Measured properties

Th3Sb4 (D7_3, I-43d, Z = 4) by measurement -> volume of the unit cell 826 Å³
TiPtSi (Pnma, 12 atoms per cell, powder XRD) by measurement -> volume of the unit cell 177 Å³
NaYbB4H16 (Cmcm, Z = 4, 293 K, diffraction) by measurement -> volume of the unit cell 921 Å³
CuAs2O4 (P42/mbc, 28 atoms per cell, diffraction) by measurement -> volume of the unit cell 411 Å³